[r²SCAN+rVV10] Cd2 S1 Te1 (R3m, rhombohedral), at T = 300 K: cubic force at classical thermal amplitudes (% of harmonic) = 23, 100 × τ_4ph⁻¹/τ_total⁻¹ for heat-carrying modes = 34, off-diagonal contribution to lattice thermal conductivity in percent = 2
[DFT (r2SCAN)] Al1 Co1 Mn2 (F-43m, cubic), biaxially strained by -0.75% in the (110) plane: total magnetic moment per atom = 2.0 μB per atom; vs measured: unstrained Al1 Co1 Mn2 (F-43m): saturation moment per atom 0.4875 μB (polycrystal, 5 K, SQUID)
[HSE06+BSE] thortveitite-type Mg2As2O7 (C2/m), +2% uniaxial strain along [010], other dimensions held: binding energy of the lowest zero-momentum exciton = 0.764 eV, lowest bright exciton energy = 4.503 eV, energy at which optical absorption first reaches 10 per micrometre = 4.381 eV, power reflection coefficient at 589 nm = 8.672 %, real refractive index (589 nm) = 1.835
[DFT (PBEsol)] Cs1 La1 Te2 (R3m, rhombohedral), under uniaxial strain of +2.4% in the [11-20] direction: volume per atom = 42 Å³/atom